DFT results

Compound  Symmetry  System  Theory  Cell volume per atom [Å³/atom]  observed
GaN  -  under biaxial strain of -2.25% in the (0001) plane  GFN1-xTB (tight binding)  12.5  unstrained GaN (P63mc): volume = 11.52 Å³/atom (diffraction)
Ni2BeSi2  P-3m1  -  DFT-r2SCAN  11.2  -
rosiaite-type SrSb2O6  -  -  PET-OMAD-S (machine-learned potential)  14.6  volume = 14.35 Å³/atom (294 K, diffraction)
Mg2AlCr3O8  R-3m  -  r2SCAN+U  10.2  -
InP  -  -  Vashishta (force field)  25.3  volume = 25.03 Å³/atom (diffraction)
cubic Rb2TiF6  -  -  r2SCAN+rVV10  16.8  -
Ba4S3O  Pm-3m  -  PET-OMAD-S (machine-learned potential)  29.7  -
Ti2C  R-3m  -  PET-OMAD-S (machine-learned potential)  12.9  -
Na2Be3O4  C2  -  DFT-r2SCAN  9.1  -
Bi2HgSn2F4  I4/mmm  -  DFT-r2SCAN  25.0  -
CsCl-type CaTl  -  -  DFT-PBEsol  27.9  volume = 28.47 Å³/atom (diffraction)
Heusler ZrPd2Al  -  -  EAM (force field)  17.9  -
CsCdSb  P63/mmc  -  DFT-r2SCAN  40.9  -
ordered Cd0.5Hg0.5S  Cm  -  Stillinger-Weber (force field)  25.0  -
YBiWO6  C2/m  -  DFT-HSE06  13.4  -
takedaite (Ca3(BO3)2)  -  -  DFT-r2SCAN  11.5  volume = 11.60 Å³/atom (diffraction)